Simulation summary

crystal	space group	system	method	remark	highest-frequency Γ mode without LO–TO splitting [cm⁻¹]	experimental value
NaNCO	Cmcm	-	r²SCAN+D3(BJ)	without LO-TO splitting	2206	-
TiNbCu₂Si₄	#99	-	PET-OMAD-S (machine-learned potential)	without LO-TO splitting	366	-
chalcopyrite AgInSe₂	-	+1.5% biaxial strain in the (110) plane	DFT (LDA)	without LO-TO splitting	209	unstrained AgInSe2 (I-42d): highest zone-centre phonon = 219 cm⁻¹ (single crystal, polarised far-infrared reflectivity at room temperature)
MnFeIn	#62	-	DFT-PBEsol	without LO-TO splitting	255	-
SnAs₃	#25	-	HSEsol	without LO-TO splitting	232	-
K₂MgH₄	#139	-	DFT (r2SCAN)	without LO-TO splitting	1187	-
Y3InS6	Pnnm	-	DFT (r2SCAN)	without LO-TO splitting	397	-
V2RhPt	P4/mmm	-	HISS	without LO-TO splitting	314	-
CuCdScS₃	#8	-	hybrid DFT (HSE06)	without LO-TO splitting	376	-
CaZn₂PCl₃	#6	-	DFT-PBEsol	without LO-TO splitting	372	-
In₂GaN₃	#164	-	DFT (r2SCAN)	without LO-TO splitting	585	-
Co₃Ge	#221	-	DFT (LDA)	doubtful; without LO-TO splitting	304	-
Sr₃VN₃	#63	-	MACE-MPA-0 (machine-learned potential)	without LO-TO splitting	699	-
Eu6STe5	C2/m	-	MACE-MPA-0 (machine-learned potential)	without LO-TO splitting	169	-
TiTaCu	P4/nmm	-	GAM	without LO-TO splitting	263	-
BeO	P42/mnm	+1% uniaxial strain along [110]	DFT (r2SCAN)	without LO-TO splitting	994	unstrained BeO (bromellite, P63mc): highest zone-centre phonon = 1097 cm⁻¹ (Raman)
CaWBO₅	#15	-	r²SCAN+U	has imaginary modes; without LO-TO splitting	969	-
Zr₈Cr	#139	-	DFT-PBEsol	without LO-TO splitting	199	-
CsRbLi₂Se₂	#99	-	PET-MAD-S 1.6 (machine-learned potential)	without LO-TO splitting	342	-
Ca2AlNbO6	Fm-3m	-	SevenNet-l3i5 (machine-learned potential)	without LO-TO splitting	864	-
NbRhCo₂	#123	-	PET-OMAD-S (machine-learned potential)	without LO-TO splitting	240	-
BaSrHgP₂	#36	-	DFT (r2SCAN)	without LO-TO splitting	252	-
TiRh₄	#139	-	DFT (r2SCAN)	without LO-TO splitting	232	-
InAl₂NAs₂	#44	-	PET-MAD-S 1.6 (machine-learned potential)	without LO-TO splitting	702	-
ZnCoGeO₄	#91	-	r²SCAN+U	without LO-TO splitting	717	-
CdS	#160	-	DFT (r2SCAN)	without LO-TO splitting	295	CdS (F-43m): highest zone-centre phonon = 246 cm⁻¹ (film, 4.1 nm, 100 K, in situ resonant Raman)
Ba(BF4)(PF6)	P-62m	-	DFT (r2SCAN)	has imaginary modes; without LO-TO splitting	1122	-
Na₂Ca₃Al₂F₁₄	#199	-	DFT (r2SCAN)	without LO-TO splitting	638	-
BaSrLa₂Pt₈	#71	-	DFT-PBEsol	without LO-TO splitting	193	-
BeCdSe₂	#122	-	DFT-PBEsol	without LO-TO splitting	503	-
Bi₄SSe₅	#12	-	PET-OMat-S (machine-learned potential)	without LO-TO splitting	197	-
Ba₂HfZrO₆	#225	-	DFT (r2SCAN)	without LO-TO splitting	808	-